First-principles data

## NiEuSrO2Br2 (space group I4mm, tetragonal)
r2SCAN+U results
basal-plane hole effective mass: 46 m₀

## Sr4YIn5 (space group P4/mmm)
r²SCAN results
EFG tensor eigenvalue Vzz for Y: 4.73 ×10²¹ V/m²
(Vxx − Vyy)/Vzz at the Y site: 0.00

## InGa3VSb5 (space group R3m)
PET-OMat-S (machine-learned potential) results
lowest zone-center optical phonon frequency (negative if imaginary): 23.63 cm-1

## Ni4LaP12 (space group Im-3, cubic)
r²SCAN results
plasma frequency: 3.30 eV
rms Fermi velocity ⟨v_F²⟩^(1/2): 3.26 ×10⁵ m/s
electrical resistivity times electron MFP: 15.9 ×10⁻¹⁶ Ω m²

## LaMg3Zn2 (space group C2/m)
r²SCAN results
V/N: 23 Å³/atom

## Y2InC (space group R-3m)
r²SCAN results
computed band-gap energy: 0.0 eV

## GaZn2AuSr (space group I4mm, tetragonal)
PBEsol+D3(BJ) results
ΔEf: -0.4 eV atom⁻¹

## Cs2AgPmCl6 (space group Fm-3m)
r2SCAN+rVV10 results
remark: 4f levels left out
formation energy relative to the convex hull: 0.0 meV/atom
density: 3.90 g cm⁻³

## Ti5Hf (space group P-62m, hexagonal)
r²SCAN results
interband imaginary permittivity ε″ at 3 eV: 16
interband imaginary permittivity ε″ at 5 eV: 7.3

## chalcopyrite CuTlS2(101) surface (space group I-42d, tetragonal), outermost layer half a layer of S, subsurface Tl
r²SCAN results
mean tensile surface stress (τ11 + τ22)/2: 0.8 N/m

## Ga2CaSe4 (space group Fddd, orthorhombic), lanthanum on the calcium site, Wyck. 8a, frac. coords. 0.12 0.12 0.12, most defect-favoring growth limit
r2SCAN with HSE06 band edges results
remark: further charges may be stable
formation energy E_f of the defect with charge +1 for a Fermi level at the top of the valence band: -1.50 eV
formation energy E_f of the defect with charge -1 for a Fermi level at the top of the valence band: 3.79 eV

## NdI3O9 (space group P21/c, monoclinic), fluorine on the oxygen site, Wyckoff position 4e at (0.13, 0.6, 0.49), chemical potentials fixed by the host's decomposition products
r2SCAN with HSE06 band edges results
remark: further charges may be stable
formation energy E_f of the defect with charge +1 for a Fermi level at the top of the valence band: -0.97 eV
formation energy E_f of the defect with charge 0 for a Fermi level at the top of the valence band: 1.84 eV
formation energy E_f of the defect with charge -1 for a Fermi level at the top of the valence band: 4.48 eV

## CaAg2TiS4 (space group I-42m)
r²SCAN results
shear modulus: 8.7 GPa
tensile modulus: 24.6 GPa
Poisson ratio: 0.42
density: 3.70 g cm⁻³
bulk modulus under hydrostatic loading: 48.0 GPa
universal elastic anisotropy index: 0.95

## BiYCaSrO6 (space group P-1, triclinic), at T = 300 K
r²SCAN results
frequency ω at which the normalized cumulative κL reaches 50%: 49 cm-1
frequency ω at which the normalized cumulative κL reaches 90%: 208 cm-1

## crystalline WAlN2 on amorphous HfO2
r2SCAN with HSE06 band edges results
remark: a learned potential made the glass; doubtful
p-type Schottky barrier height: 4.059 eV

## Hf16.67Si16.67O66.67 glass (at.%), manganese on the silicon site, arithmetic mean over sites
HSE results
remark: this method missed its lab check; a learned potential made the glass
-1 → -2 charge transition level above the valence band top, atoms fixed in the relaxed structure of charge state -1: 5.31 eV
unrelaxed charge transition level, energy below E_CBM, -1 → -2 in the -1 geometry: 0.63 eV
-2 → -1 charge transition level above the valence band top, atoms fixed in the relaxed structure of charge state -2: 1.66 eV
unrelaxed charge transition level, energy below E_CBM, -2 → -1 in the -2 geometry: 4.28 eV

## Sc4CP (space group C2/c)
r²SCAN results
EFG tensor eigenvalue Vzz for C: -0.25 ×10²¹ V/m²
(Vxx − Vyy)/Vzz at the C site: 0.85
EFG tensor eigenvalue Vzz for P: -2.34 ×10²¹ V/m²
(Vxx − Vyy)/Vzz at the P site: 0.18

## SnSO4 (space group P-1, triclinic)
r2SCAN+rVV10 results
formation energy relative to the convex hull: 63 meV/atom
energy of cohesion: 4.50 eV atom⁻¹
density: 4.16 g cm⁻³
DFT+SOC formation energy: -1.501 eV atom⁻¹
lab value: SnSO4 (Pnma): formation enthalpy = -887 kJ/mol (298.15 K); SnSO4 (orthorhombic, Pnma): density = 4.15 g/cm³ (298 K)

## Al4PtPd3Ca2 (space group P-4m2, tetragonal)
r²SCAN results
CIELAB lightness L*: 87
CIELAB a* (+ red, − green): -2
CIELAB b* (+ yellow, − blue): 8
C* value in CIELAB color space: 9

## EuKP4O12 (space group P21, monoclinic)
r²SCAN results
elastic tensor component C44: 28.8 GPa
elastic tensor component C55: 51.0 GPa
elastic tensor component C66: 40.7 GPa
elastic tensor component C15: -7.8 GPa
elastic tensor component C25: -11.1 GPa
elastic tensor component C35: 1.4 GPa

## Bi2Ag5F12 (space group C2/m, monoclinic)
HSE results
electronic dielectric constant: 4.24
refr. index: 2.06
linear birefringence: 0.519
sub-bandgap reflectance: 0.120
electronic polarisability: 33.9 Å³ per formula unit

## PbSnSi2Te6 (space group P312, trigonal)
rVV10 results
remark: without LO-TO splitting
highest phonon wavenumber at q = 0 (without LO–TO splitting): 432 cm-1

## AgCuZnSiTe4 (space group I-4), Si vacancy, in the growth that favours it most
r2SCAN+rVV10 with HSE06 band edges results
remark: further charges may be stable
formation energy E_f of the defect with charge -2 for a Fermi level at the top of the valence band: 2.71 eV
formation energy E_f of the defect with charge -3 for a Fermi level at the top of the valence band: 3.71 eV
formation energy E_f of the defect with charge -4 for a Fermi level at the top of the valence band: 5.11 eV

## Bi2O2(TeO3) (space group Aem2)
r2SCAN and r2SCAN+rVV10 results
static dielectric constant κ: 31
lab value: static permittivity = 36 (single crystal, along c, 295 K, AC dielectric measurement)